Calculated properties

BGaP2 (space group R3m) by GGA-PBEsol → wavenumber of the lowest-lying optical phonon at the Brillouin zone centre (negative if imaginary) 122.9 1/cm
zinc-blende SiC, (001) in-plane biaxial strain of -1.2% by PET-OMAD-S (machine-learned potential) → V/N 10.2 Å³/atom [measured: unstrained SiC (F-43m): volume 10.35 Å³/atom (diffraction)]
In2ZrF6 (space group C2/c) by GGA-PBE → crystallographic density Dx 3.38 g/cc, decomposition energy ΔEd (compound minus competing phases) 4 meV/atom, cohesive energy 4.83 eV atom⁻¹
LuPd2Zn3 (space group P6/mmm) by GGA-PBE → V/N 17.1 Å³/atom
CsTl3F4 (space group R3m) by r2SCAN, harmonic → min. optical phonon freq. at Γ (DFT-r2SCAN, neg. if imag.) 23 1/cm, highest zone-centre mode frequency from r²SCAN, neglecting LO–TO splitting 183 1/cm, ω_min at cell-doubling q-points (r2SCAN, negative if imaginary) 11 1/cm, highest frequency in the r²SCAN phonon dispersion 289 1/cm
AgHF2 (space group R-3m) by GGA-PBEsol → wavenumber of the lowest-lying optical phonon at the Brillouin zone centre (negative if imaginary) 108.1 1/cm, one-third of the trace of the high-frequency dielectric tensor 2.477, directionally averaged long-wavelength refractive index 1.574
InAl2PAs2 (space group I-4m2), +1.5% biaxial strain in the (001) plane by r2SCAN meta-GGA → electron band mass 0.15 mₑ
Zr3P (space group Pnma) by r2SCAN meta-GGA → crystallographic density Dx 6.35 g/cc, decomposition energy ΔEd (compound minus competing phases) 19 meV/atom, cohesive energy 6.04 eV atom⁻¹, DOS at EF 0.81 per eV per atom